DFT results

Within MACE-MPA-0+D3(BJ) (machine-learned potential), C10Br8N2 in P21/c (at 3 GPa) is found to have a V/N of 18.7 Å3/atom. NiPdGe2 in P21/m was studied in r2SCAN, where its V/N equals 14.4 Å3/atom. Within r2SCAN, Mg1 Pd4 Sn2 in #166 is found to have a V/N of 17.9 Å3/atom. LaMoO4F (lanthanum fluoride molybdate) in #14 was studied in r2SCAN, where its V/N equals 16.0 Å3/atom. t-selenium was studied in r2SCAN+D3(BJ) (remark: doubtful: it relaxed to a cell whose proportions differ from the given one's by over 8%), where its V/N equals 27.1 Å3/atom. As measured, it has a volume of 27.10 Å³/atom (diffraction). Within r2SCAN, BiOF (bismuth oxyfluoride) in #62 is found to have a V/N of 14.9 Å3/atom. In the lab, BiOF (P4/nmm) shows a volume of 14.66 Å³/atom (diffraction). Within optB86b-vdW, β-hafnium nitride chloride is found to have a V/N of 17.0 Å3/atom. Be3 O6 W1 in #146 was studied in r2SCAN, where its V/N equals 9.1 Å3/atom.